First-principles data

LaYS2F2 (space group P4mm), electrons by r2SCAN with spin–orbit coupling => Seebeck coefficient at 300 K (doping 1e+18 per cm³) -406 μV/K, Seebeck coefficient at 300 K (doping 1e+19 per cm³) -215 μV/K, Seebeck coefficient at 300 K (doping 1e+20 per cm³) -70 μV/K
triclinic Cs2UCl4F2 (space group P-1) by r2SCAN+U shifted to the HSE06 gap => onset of direct absorption at 1 per μm 5.43 eV, calculated onset above band gap 1.80 eV, onset of direct absorption at 10 per μm 5.73 eV, direct absorption at 589 nm 0.00 per μm, efficiency of an ideal solar cell 0.5 μm thick by direct absorption 0.0 %
PtCu3 (space group Pm-3m), at 600 K by r2SCAN => median free path (heat carriers) 5.9 nm, median speed (heat carriers) 2.3 km/s, median lifetime (heat carriers) 2.4 ps
orthorhombic CaLaAgTeSe2 (space group Cmcm) by r2SCAN+rVV10 => bulk over shear modulus 3.28, longitudinal sound speed 3.16 km/s, transverse sound speed 1.47 km/s, mean sound speed 1.66 km/s, Debye temperature 162 K, minimum lattice thermal conductivity 0.36 W/(m K)
Cr2AlC (space group R-3m) by r2SCAN => bulk modulus 136 GPa; vs experiment: Cr2AlC (P63/mmc): bulk modulus = 138 GPa (polycrystal, ultrasonic speeds of sound)
TiAl(101) (P4/mmm)/AlN(11-20) (P6_3mc) junction by r2SCAN+rVV10 => shortest distance across 1.97 Å, interface dipole 0.515 eV
orthorhombic Cu2FeOCl2 (space group Cmc2_1) by r2SCAN+U => mean electron mass 0.53 m_e
FrAsBrF3 (space group C2/m) by r2SCAN => hole mass (at 20° from the normal to the ab plane) 1.1 m_e, hole mass (along b) 7.8 m_e, hole mass (along [10−1]) 37 m_e